First-principles data

Cu5 Ga1 Zn4 [P4/mmm] by DFT (r2SCAN) => mean atoms-in-molecules (AIM) basin volume for Cu 12.7 Å3, mean atoms-in-molecules (AIM) basin volume for Zn 12.2 Å3, mean atoms-in-molecules (AIM) basin volume for Ga 13.6 Å3
HgCdSe2 [Cm] by r2SCAN+rVV10 => mean atoms-in-molecules (AIM) basin volume for Hg 27.2 Å3, mean atoms-in-molecules (AIM) basin volume for Cd 22.3 Å3, mean atoms-in-molecules (AIM) basin volume for Se 32.6 Å3
Pcca BiGaO3(001) on R-3c Ga2O3(01-12) by r2SCAN+rVV10 with HSE06 band edges => VBO (BiGaO3 − Ga2O3) 2.54 eV, CBO (BiGaO3 − Ga2O3) 0.85 eV
hexagonal alpha-Al2S3 by DFT (r2SCAN) => average volume per atom 21 Å^3/atom
Fe2 Sc3 Zn1 [P4/mmm] by DFT (r2SCAN) => ε′(633 nm) -1.6, ε2 at 633 nm 15
Li3Ce3PaSe8 [R-3m] by r2SCAN+rVV10 => average volume per atom 27 Å^3/atom
B2 Ir6 Sn5 [P-62m], Mössbauer hyperfine parameters of 193Ir by DFT (r2SCAN) => chemical isomer shift of Ir relative to iridium metal -0.57 mm/s
orthorhombic MgSiN2 [Pna21], +0.75% biaxial strain in the (100) plane by DFT (PBEsol) => εs 9 [experimental value: unstrained MgSiN2 (Pna21): static permittivity 10 (powder)]
Mo3 S7 Te1 Zr1 [P3m1] by rev-vdW-DF2 => average volume per atom 20 Å^3/atom
Ba1 Ga1 O5 Sb1 [C2/c] by hybrid DFT (HSE06) => calculated minimum direct energy gap 3.76 eV, calculated band gap with SOC 3.73 eV, calculated minimum vertical band gap in the presence of SOC 3.76 eV
Cu1 Ga4 Mn1 Se8 [R3m], in the unit cell of CuIn4MnSe8 by DFT (r2SCAN) => D(E) averaged from about 0.4 eV below to about 0.4 eV above EF 0.203 states/eV per atom, DOS spin polarization near EF 71.55 %, highest spin magnetic moment among all atomic sites 4.262 μB
C3 Ta2 Zr1 [I4/mmm], (001)-oriented surface, 20.3 Å thick by DFT (r2SCAN) => average nearest-neighbor distance ⟨dNN⟩ 2.207 Å, slab thickness between the outermost nuclei 18.27 Å, shortest interatomic contact 2.086 Å
ordered Ba0.25Sr0.75F2 [Pm-3m] by hybrid DFT (HSE06) => calculated minimum direct energy gap 8.90 eV, calculated band gap with SOC 8.60 eV
C4 Mo1 Sn1 W2 [P3m1] by PET-OMat-S (machine-learned potential) => bulk elastic modulus 187 GPa
C10H10Cl4CuN2S [P-1] by r2SCAN+rVV10 => distance between the nearest nitrogen and hydrogen atoms 1.02 Å, distance between the nearest hydrogen and carbon atoms 1.08 Å, first-neighbor distance r(C–C) 1.37 Å, distance between the nearest carbon and sulfur atoms 1.75 Å, distance between the nearest copper and chlorine atoms 2.23 Å
Cd1 Mg1 S4 Zn2 [I-42m] by DFT (PBEsol) => me* 0.18 m0